r2SCAN predicts that ordered MgS$_{0.25}$Se$_{0.5}$Te$_{0.25}$ (C222) has a longest distance from S to its first shell of neighbours of 2.475 Å.
r2SCAN with HSE06 band edges gives a-ZrO$_2$ with a crystalline Mo$_3$AlC$_4$ metal gate, interfacial oxygen 4.5 nm⁻² (remark: a learned potential made the glass; doubtful) a hole barrier of 3.925 eV.
r2SCAN predicts that Cu4 Pd4 Zn1 (I4/mmm) has an energy of formation of -0.20 eV/atom.
r2SCAN gives Nb5 Sb4 (I4/m) an elastic constant (C16) of 3.7 GPa.
HSE06 + spin-orbit coupling gives holes in Cu1 La1 O1 S1 (P4/nmm) a highest power factor over relaxation time (300 K) of 12 ×10¹⁰ W/(m K² s), a highest power factor over relaxation time (600 K) of 26 ×10¹⁰ W/(m K² s) and a highest power factor over relaxation time (900 K) of 39 ×10¹⁰ W/(m K² s).
Measurements on Fe3Ge (Pm-3m) find an ordered moment of 2.2 μB (for Fe, by magnetisation measurements). MS2 gives D03 Fe$_3$Ge a largest spin moment on one atom of 2.427 μB.
r2SCAN+rVV10 gives Al1 Cu1 Se2 (P$\bar{4}$m2) a layer strain when freed of -0.4 %, a layer spacing in the crystal of 5.69 Å and a shortest contact between layers of 3.81 Å.
r2SCAN+U predicts that Ce1 Cl1 O3 Ti1 (C2/m) has a magnetisation of 0.12 T.